DFT results

Formula  Symmetry  System  Theory  Remark  Result  experimental value
In5Ga3Te4Se4  P3m1  -  HSE06+D3  doubtful: the cell may not be fully relaxed  calculated band gap 0.69 eV  -
amorphous Zn48In38Sn14 oxide  -  -  r²SCAN+rVV10  a learned potential made the glass  mass density (ρ) 6.360 g cm⁻³; E 108.508 GPa; average cation coordination number 4.976; bond length averaged over all bonds 2.079 Å; formation energy per atom -1.682 eV atom⁻¹  -
tetragonal AuTi2Hf  P4/mmm  cell parameters taken from HfZr2Au  hybrid DFT (HSE06)  -  frequency of the lowest Γ-point optical mode (negative values denote imaginary frequencies) 30.21 cm^-1  -
La3Co2  R-3c  -  DFT (r2SCAN)  -  formation energy per atom 0.09 eV atom⁻¹  -
GeBiSbTe4  -  two-dimensional (2D) nanosheet  DFT (PBEsol)  -  effective mass of electrons 0.09 m0  -
Bi2Ir2O7  Fd-3m  -  MS1  -  volume 12.6 A^3/atom  -
orthorhombic SnMn2  Pnma  -  DFT (r2SCAN)  -  DOS at EF 0.68 per eV per atom  -
glassy As–Sb–Te (35 at.% As, 12 at.% Sb and 53 at.% Te)  -  -  r²SCAN+rVV10  a learned potential made the glass  mass density (ρ) 5.49 g cm⁻³  -
monoclinic ZnCa5O6  C2/m  La substitutional on Ca, Wyckoff site 4h, x = 0, y = 0.17, z = 0.5, growth conditions giving the lowest defect formation energy  r²SCAN with HSE06 band edges  -  ΔEf(q = +1) with the Fermi energy at the VBM -2.48 eV; ΔEf(q = -1) with the Fermi energy at the VBM 7.10 eV  -
alpha-Na2S2  P-62m  -  r²SCAN + spin-orbit coupling  The undoped crystal's own electrons and holes change the coefficient by 10 μV/K or more up to 10¹⁸ per cm³ at 900 K, and the second set's often at heavier doping and lower temperature too. Those values hang on the gap, and on giving electrons and holes the same relaxation time. r2SCAN usually makes a gap too narrow. HSE06 gives these bands a gap of 1.89 eV  intrinsic carrier concentration at 600 K 1.7e+15 cm⁻³; intrinsic carrier concentration at 900 K 1.7e+17 cm⁻³  -
orthorhombic W3NbNa2K2O12  Pmm2  -  r²SCAN+U  -  average QTAIM atomic volume of K 15.2 Å^3; average QTAIM atomic volume of Na 8.7 Å^3; average QTAIM atomic volume of Nb 8.9 Å^3; average QTAIM atomic volume of W 9.5 Å^3; average QTAIM atomic volume of O 13.2 Å^3  -
triclinic C8H10N14O4  P-1  -  r²SCAN+rVV10  -  volume 9.5 A^3/atom  volume 9.96 Å³/atom (150 K, diffraction)
tetragonal ordered MgTe0.75Se0.25  P-4m2  temperature: 300, mass of: Se, mass: 127.6  Boltzmann equation in r²SCAN+rVV10, with Se's mass set to 127.6  -  directionally averaged κL at 300 K from the r2SCAN phonon BTE with one element's mass altered 11.70 W/m-K; r2SCAN Boltzmann-transport lattice thermal conductivity κl along the best-conducting direction at 300 K after mass substitution on one element 12.35 W/m-K; lowest directional κL at 300 K (r2SCAN, phonon BTE, mass of one element altered) 10.41 W/m-K; ratio of maximum to minimum directional lattice thermal conductivity at 300 K from the Boltzmann transport equation with r2SCAN and an altered atomic mass for one element 1.19; r2SCAN BTE isotope-pure κph at T = 300 K, averaged over directions, with one element assigned a different mass 12.27 W/m-K; average phonon linewidth-to-frequency ratio at 300 K from the r2SCAN Boltzmann transport equation with the mass of one element modified 0.90 %  -
KIn2CrCl6  P21/c  -  r²SCAN+U+rVV10  -  average net Bader charge per K atom 0.86 e; average net Bader charge per In atom 0.80 e; average net Bader charge per Cr atom 1.67 e; average net Bader charge per Cl atom -0.69 e  -
rhombohedral Re2Sr3O9  R-3m  -  DFT (r2SCAN)  -  formation energy per atom -2.50 eV atom⁻¹  -
VRuRh  P63/mmc  -  DFT (r2SCAN)  -  CIELAB lightness L* 87; CIE 1976 a* coordinate 1; CIELAB b* -1; C* 1  -
orthorhombic Mo2WNb  Immm  -  DFT (r2SCAN)  -  orbital-resolved DOS at EF for Nb 4d (eV⁻¹ per Nb atom) 0.31; orbital-resolved DOS at EF for W 5d (eV⁻¹ per W atom) 0.28; orbital-resolved DOS at EF for Mo 4d (eV⁻¹ per Mo atom) 0.36  -
monoclinic SnKBrI2  P21/m  -  vdW-DF2  -  volume 42.9 A^3/atom  -
orthorhombic Ba3RbO2  Cmcm  -  DFT (r2SCAN)  -  transparency bandwidth above the lowest plasmon energy 1.72 eV; hyperbolic window width ΔE 0.00 eV; C* value in CIELAB colour space 81; CIE 1976 lightness (L*) 61; CIELAB a* 14; b* 80  -
monoclinic MnCaO2  P21/m  -  r²SCAN+U  -  calculated band gap 2.88 eV  -
tetragonal ZnCaSi2N4  I-4  -  hybrid DFT (HSE06)  -  ε∞ 4.71; index of refraction 2.17; linear birefringence 0.045; electronic zero-frequency reflectivity R(0) 0.136; electronic dipole polarizability 11.9 Å³ per formula unit  -
bixbyite indium sesquioxide  Ia-3  N–F complex (N_O–F_O)  DFT (r2SCAN)  -  relative energy of the most stable configuration found at 4.33 Å separation (q = 0, closest pair set to zero) 0.30 eV  -
monoclinic Pd3MgP2  C2/m  (001) surface  DFT (r2SCAN)  -  specific surface energy 0.86 J/m²  -
monoclinic TaCr2Se6  C2/m  -  r²SCAN+rVV10  -  electric field gradient Vzz at Cr -1.54 ×10²¹ V/m²; EFG asymmetry parameter η at the Cr site 0.76; Cr quadrupolar coupling magnitude 5.58 MHz; highest ν_NQR(Cr) 3.04 MHz; electric field gradient Vzz at Ta -15.0 ×10²¹ V/m²; EFG asymmetry parameter η at the Ta site 0.56  -